DFT (r2SCAN) run on Ir5Ni3Nb4 (Pm, No. 6) finished: density = 14.22 g/cm³, mean distance to the nearest neighbour = 2.536 Å, lattice constant a = 4.872 Å, lattice constant b = 8.295 Å, lattice constant c = 4.942 Å, β of the conventional cell = 118.1 °
r2SCAN+U shifted to the HSE06 gap run on LiCa2Mn2Si5O15H (P-1, No. 2) finished: onset of direct absorption at 1 per μm = 6.00 eV, calculated onset above band gap = 1.19 eV, onset of direct absorption at 10 per μm = 7.63 eV, direct absorption at 589 nm = 0.00 per μm, efficiency of an ideal solar cell 0.5 μm thick by direct absorption = 0.0 %
hybrid DFT (HSE06) run on ULaKS4 (Imma, No. 74) finished: calculated band gap = 2.53 eV
DD-RSH-CAM run on K7BaY2B15O30 (R32), O vacancy (remark: further charges may be stable) finished: transition level above valence band (+2/0) = 5.11 eV, transition level below conduction band (+2/0) = 3.96 eV
DFT (r2SCAN) run on Hf2CrB2 (P4/mbm) finished: log moment slope with log volume = 2.30, hydrostatic bulk modulus = 190 GPa
SevenNet-l3i5 (machine-learned potential) run on Lu2OSeF2 (R-3m, No. 166), (11-20) plane strained biaxially by -2% finished: energy relative to the unstrained cell = 6.609 meV/atom, mean in-plane stress, positive in tension = -3.702 GPa
DFT (r2SCAN) run on Ga8Zn2Ag (P-1, No. 2) finished: states at the Fermi level = 0.31 per eV per atom
DFT (r2SCAN) run on AuRuLa2N (P4/mmm, No. 123) finished: interband ε2 (3 eV) = 7.1, interband ε2 (5 eV) = 7.5
r2SCAN+rVV10 with HSE06 band edges run on R-3c CaCO3(10-14) on Pna21 CdP2(100) finished: valence offset (film less substrate) = -2.87 eV, conduction offset (film less substrate) = 2.15 eV
LAK run on MnRa2F6 (P-3m1, No. 164), neutral radium vacancy defect (Vac(Ra)), periodic cell with 27 atoms finished: net spin moment of the cell = 13 μB
r2SCAN+rVV10 run on Ba2CaBi2 (Cmc21) finished: shear modulus = 13 GPa, Young's modulus = 34 GPa
DFT (r2SCAN) run on Pd5Au4Zn (P4/mmm) finished: permittivity at 633 nm (ε1) = -7.7, permittivity at 633 nm (ε2) = 17
r2SCAN with spin–orbit coupling run on SnSr3Se4 (P4/mmm, No. 123) (remark: The undoped crystal's own electrons and holes change the coefficient by 10 μV/K or more up to 10¹⁸ per cm³ at 900 K, and the second set's often at heavier doping and lower temperature too. Those values hang on the gap, and on giving electrons and holes the same relaxation time. r2SCAN usually makes a gap too narrow. HSE06 gives these bands a gap of 0.96 eV) finished: undoped Seebeck coefficient (a, 600 K) = 37 μV/K, undoped Seebeck coefficient (a, 900 K) = 17 μV/K, undoped Seebeck coefficient (c, 600 K) = -45 μV/K
r2SCAN+rVV10 run on ReNa3Br8 (C222, No. 21) finished: net magnetic moment = 0.17 μB per atom
r2SCAN with spin–orbit coupling run on Zn(NO3)2 (R-3), holes (remark: The holes are so heavy that they may hop rather than move in bands, which the calculation assumes) finished: highest power factor over relaxation time (300 K) = 14 ×10¹⁰ W/(m K² s), highest power factor over relaxation time (600 K) = 15 ×10¹⁰ W/(m K² s), highest power factor over relaxation time (900 K) = 14 ×10¹⁰ W/(m K² s)
r2SCAN+rVV10 run on NiN2S2 (C2/m, No. 12) finished: mean Bader basin volume (Ni) = 9.0 Å³, mean Bader basin volume (N) = 17.3 Å³, mean Bader basin volume (S) = 23.2 Å³
r2SCAN+rVV10 run on SnS2 (R-3m), at 300 K finished: median speed (heat carriers along the best direction) = 2.7 km/s, median lifetime (heat carriers along the best direction) = 15 ps
r2SCAN+rVV10 run on diarsenic pentasulfide (As2S5) (C2/c, No. 15), at T = 300 K finished: median free path (heat carriers) = 3.6 nm, median speed (heat carriers) = 1.7 km/s, median lifetime (heat carriers) = 2.1 ps
r2SCAN with HSE06 band edges run on VK3O3S (P21/m, No. 11), silicon replacing vanadium (Si(V)) finished: zero phonon line (electron capture at charge 0) = 3.24 eV, relaxation energy (electron capture at charge 0) = 0.67 eV, mean phonon energy (electron capture at charge 0) = 41 meV, lower bound on the Huang Rhys factor (electron capture at charge 0) = 16.3, classical barrier to nonradiative capture (electron capture at charge 0) = 2.46 eV, emission peak if radiative (electron capture at charge 0) = 2.57 eV
r2SCAN+rVV10 with HSE06 band edges run on ZrS2 on WSe2 finished: electron barrier from the lower sheet into the upper = -1.42 eV
DFT (r2SCAN) run on ScPt2O6 (P-31m, No. 162) finished: site moments (Pt) = 0.15 μB, site moments (O) = 0.10 μB
hybrid DFT (HSE06) run on SrNaBr2Cl (Cmcm, No. 63) finished: calculated band gap = 5.67 eV
hybrid DFT (HSE06) run on C13H18N8 (P-1, No. 2) finished: calculated least direct gap = 4.15 eV, calculated band gap with spin-orbit coupling = 4.05 eV
r2SCAN+rVV10 run on NiO (Fm-3m) (remark: not the ground state) finished: density = 6.814 g/cm³, mean distance to the nearest neighbour = 2.088 Å, lattice constant a = 4.176 Å, mean distance from the Ni site to its 3 nearest neighbours = 2.088 Å [measured: density = 6.809 g/cm³ (bunsenite, X-ray density), a = 4.178 Å (rock salt (B1), cubic description, powder X-ray diffraction)]